DFT results

Within hybrid DFT (HSE06), AgAu5Zn2 (Pbam, no. 55) is found to have a computed band gap of 0.00 eV.
La3SiTe2 (Fddd) was studied in hybrid DFT (HSE06), where its computed band gap equals 0.00 eV.
In the lab, MgO (Fm-3m) shows a band gap of 7.8 eV (magnesia). Within r2SCAN0, magnesium oxide is found to have a computed band gap of 8.11 eV.
Experimentally, ZnCd2Se3 (alloy, P63mc) has a band gap of 1.99 eV (295 K, photoluminescence). ZnCd2Se3 (P3m1) was studied in hybrid DFT (HSE06), where its computed band gap equals 1.58 eV.
Within HSEsol, CdPSbSn (Cc, no. 9) is found to have a computed band gap of 0.62 eV.
Within r2SCAN0, ScRhSe (F-43m) is found to have a computed band gap of 0.92 eV.
In experiments on unstrained Sr3V2O8 (rhombohedral, R-3m), the optical gap is 3.85 eV (fundamental absorption boundary, optical absorption). Within mBJ, palmierite-type strontium orthovanadate (-1.2% biaxial strain in the (0001) plane) is found to have a computed band gap of 4.41 eV.
Within LC-ωPBE, Cd3S4Sr (P4/mmm, no. 123) (on the lattice of SrCa3S4) is found to have a computed band gap of 5.89 eV.
Within r2SCANh, Sr2Si(CN2)4 (I-42m) is found to have a computed band gap of 5.16 eV.
gallium vanadate (I-4, no. 82) was studied in RS-DDH, where its computed band gap equals 6.96 eV.
Within hybrid DFT (HSE06), CePu2Rb2S6 (C2/m, no. 12) is found to have a computed band gap of 1.12 eV.
Within hybrid DFT (HSE06), C4H14F6N2O6P2U2 (P21/c, no. 14) is found to have a computed band gap of 3.37 eV.